First-principles data

According to DFT (PBEsol), Ba$_{2}$MnMoO$_{6}$ (space group No. 225) (+1.5% biaxial strain in the (001) plane) has a maximum local spin moment of 3.594 μB and a direction-averaged in-plane stress σ$_{ip}$ (positive for tension) of 0.943 GPa. When unstrained Ba2MnMoO6 (Fm-3m) is measured, the ordered moment is 3.87 μB (for Mn, 1.5 K, neutron powder diffraction).
According to HSE06 hybrid DFT, NaB$_{2}$CN (space group No. 57) has a calculated minimum direct band gap of 2.22 eV.
At the r2SCAN meta-GGA level, LaIr$_{2}$GaSn (space group No. 129) shows a magnetic moment of 0.00 Bohr magnetons per atom.
According to r2SCAN+U, Ni$_{2}$MnO$_{4}$ (space group No. 74) (remark: the magnetic order is undecided) has a maximum on-site magnetic moment of 2.64 μB, a J$_{s}$ of 0.16 T and a FM stabilisation energy against the most favourable competing order of -48.4 meV per magnetic atom.
At the DFT (PBE) level, Ga3PAs2 (space group I-4m2) shows a calculated minimum direct band gap of 0.571 eV.
At the r2SCAN+rVV10 with independent particles and HSE06's gap, at long wavelengths level, sodium ditelluride (space group No. 55) shows a long-wavelength birefringence in the independent-particle approximation of 1.843 and a static refractive index in the independent-particle approximation of 3.24.
According to r2SCAN+rVV10, Ni3Sn-type La$_{3}$Al (space group No. 194) has a volume of 30.4 A^3/atom.
At the r2SCAN meta-GGA level, ceria (cerium dioxide) (space group No. 225) (+2% biaxial strain in the (001) plane, other dimensions held) shows a wavenumber of the lowest-lying optical phonon at the Brillouin zone centre (negative if imaginary) of 237.7 1/cm.
According to r2SCAN+rVV10, Ga(NH$_{2}$)F$_{2}$ (space group No. 63) has a formation energy of -1.62 eV/atom.
According to GW (G0W0@PBE), marcasite-type OsP2 (space group Pnnm) has a calculated VBM–CBM gap of 0.92 eV. Measurements on it find a band gap of 1.13 eV (powder, 298 K, diffuse reflectance).
According to HSE06 hybrid DFT, Ca3LaSbTe3 (space group P4/mmm) has a calculated VBM–CBM gap of 0.49 eV.
At the r2SCAN+rVV10 level, Rb3Pt3Sb2 (space group R-3m) shows a density of 8.06 g/cm^3, an atomization energy per atom of 3.69 eV/atom and a DOS(E$_{F}$) of 0.51 per eV per atom.
According to r2SCAN meta-GGA, CsB(OH)4 (space group P4212) has a density of 3.24 g/cm^3, a formation energy with respect to competing phases of 8 meV per atom and an atomization energy per atom of 4.39 eV/atom.
At the r2SCAN meta-GGA level, Y2BeGe2 (space group P4/mbm) shows a density of 5.46 g/cm^3, a formation energy with respect to competing phases of 220 meV per atom, an atomization energy per atom of 4.59 eV/atom and a DOS(E$_{F}$) of 0.29 per eV per atom.
At the r2SCAN meta-GGA level, ScBr2O4(ClO2) (space group C2) shows a magnetic moment of 0.00 Bohr magnetons per atom.
According to PET-MAD-S 1.6 (machine-learned potential), GaBP$_{2}$ (space group No. 156) has a formation energy of -0.23 eV/atom.